Computed values

When SrAg2SiSe3S [P1] is calculated with r²SCAN+rVV10 and r²SCAN (remark: signs depend on the cell's orientation), the piezoelectric constant d21 is -0.6 pC/N, the piezoelectric constant d22 is -1.7 pC/N, the piezoelectric constant d23 is 3.4 pC/N, the piezoelectric constant d24 is -1.5 pC/N, the piezoelectric constant d25 is 6.2 pC/N and the piezoelectric constant d26 is 1.0 pC/N.
When Rb2InBiIBr5 [P1] is calculated with r2SCAN meta-GGA, the compression modulus is 13 GPa.
When TiIrGe [Ima2] is calculated with r2SCAN meta-GGA, the ΔH$_f$ is -0.77 eV atom⁻¹.
We ran G0W0@r²SCAN on In$_5$Te$_4$Br [I4/mmm] (start: r²SCAN) and found that its G0W0 quasiparticle lifetime of electrons 2 eV above the Fermi level is 13.2 fs, its electron IMFP at 2 eV (G0W0) is 7.3 nm, its G0W0 hole lifetime at 2 eV is 7.8 fs, its hole IMFP at 2 eV (G0W0) is 3.3 nm and its electron IMFP at 5 eV (G0W0) is 1.5 nm.
When a Zn (0001) [P6$_3$/mmc]/La$_2$SiO$_5$ (010) [P2$_1$/c] Schottky contact is calculated with r²SCAN+rVV10 with HSE06 band edges (remark: this method failed a lab check: a barrier's change between two metals on one substrate), the n-type Schottky barrier is 2.45 eV and the p-type Schottky barrier is 3.80 eV.
We ran HSE06 hybrid DFT on La$_4$As$_2$O$_3$S$_6$ (110) [Iba2] (terminated by S over As, S and La, from the bulk band edges) and found that its surface EA is 4.05 eV.
We ran HSE06 hybrid DFT on the Ge 3d5/2 level in Ga$_2$GeO$_5$ [Pnnm] and found that its binding energy with respect to the top of the valence band is 28.54 eV.
When Mg2C3 [Pnnm] (at 300 K) is calculated with r2SCAN meta-GGA, the κ$_{ph}$ ∥ a is 33 W/(m K), the lattice thermal conductivity along the b axis is 24 W/(m K) and the c-axis lattice thermal conductivity is 31 W/(m K).
When Mg$_2$Pd [P$\bar{3}$m1] is calculated with DFT (PBEsol), the DOS near E$_F$ (about ±0.2 eV) is 0.359 states/eV per atom, the Hill shear modulus is 30.19 GPa, the polycrystalline Young's modulus (Hill) is 79.33 GPa, the elastic stiffness constant C$_{11}$ is 127.5 GPa, the elastic stiffness constant C$_{12}$ is 62.09 GPa and the elastic stiffness constant C$_{13}$ is 32.11 GPa.
We ran r2SCAN meta-GGA on a (10$\bar{1}$0) thin film of SmCd$_2$ (ca. 9 Å thick, outermost cadmium exchanged for lithium) and found that its total magnetic moment per atom is 2.25 μB per atom.
We ran r2SCAN meta-GGA on ScCuAu$_4$ [P4/mmm] and found that its N_3d(E$_F$) of Sc in states/(eV·Sc atom) is 0.60, its N_3d(E$_F$) of Cu in states/(eV·Cu atom) is 0.12 and its N_5d(E$_F$) of Au in states/(eV·Au atom) is 0.062.
In the lab, C18H12F4 (P-1) shows a volume of 10.41 Å³/atom (183 K, diffraction). We ran r²SCAN+rVV10 on C$_{18}$H$_{12}$F$_4$ [P$\bar{1}$] and found that its V/N is 9.7 Å3/atom.